{"compound": "Y2IrZn", "space_group": "Amm2", "method": "DFT (r2SCAN)", "mean atomic volume [Å3/atom]": 22.3}
{"compound": "Hf4C2Bi", "space_group": "R-3m", "method": "DFT (r2SCAN)", "mean atomic volume [Å3/atom]": 17.5}
{"compound": "MoTeSe", "space_group": "Cm", "method": "r²SCAN+rVV10", "mean atomic volume [Å3/atom]": 23.3}
{"compound": "CuHg2GaTe2SeS", "space_group": "P1", "method": "DFT (PBEsol)", "mean atomic volume [Å3/atom]": 26.6}
{"compound": "Ba2SrIn2P4", "space_group": "C2/m", "method": "DFT (r2SCAN)", "mean atomic volume [Å3/atom]": 28.4}
{"compound": "ordered ScSb0.5P0.5", "space_group": "P6_3/mmc", "method": "hybrid DFT (HSE06)", "mean atomic volume [Å3/atom]": 21.9}
{"compound": "WMoPtAl9", "space_group": "P312", "method": "DFT (r2SCAN)", "mean atomic volume [Å3/atom]": 15.1}
{"compound": "VO2(OH)", "space_group": "P-1", "method": "r²SCAN+U+rVV10", "mean atomic volume [Å3/atom]": 11.8}
{"compound": "Mg5Au4Zn4", "space_group": "I4/m", "method": "DFT (r2SCAN)", "mean atomic volume [Å3/atom]": 17.8}
{"compound": "C10H6Cu2N4", "space_group": "C2/c", "method": "r²SCAN+rVV10", "mean atomic volume [Å3/atom]": 11.2, "lab value": "volume 11.91 Å³/atom (100 K, diffraction)"}
{"compound": "thorium oxyselenide (ThOSe)", "space_group": "P4/nmm", "method": "LAK", "mean atomic volume [Å3/atom]": 19.9, "lab value": "volume 19.10 Å³/atom (diffraction)"}
{"compound": "PuNi3", "space_group": "R-3m", "method": "SevenNet-l3i5 (machine-learned potential)", "mean atomic volume [Å3/atom]": 14.3, "lab value": "volume 14.64 Å³/atom (diffraction)"}
{"compound": "Ni6Ge2P", "space_group": "P-62m", "method": "DFT (r2SCAN)", "mean atomic volume [Å3/atom]": 11.5}
{"compound": "Rh4Ir", "space_group": "I4/m", "method": "DFT (r2SCAN)", "mean atomic volume [Å3/atom]": 13.8}
{"compound": "LaCu2Al5", "space_group": "Immm", "method": "DFT (r2SCAN)", "mean atomic volume [Å3/atom]": 17.5}
{"compound": "KAtBr2", "space_group": "R-3m", "method": "r²SCAN+rVV10", "mean atomic volume [Å3/atom]": 46.3}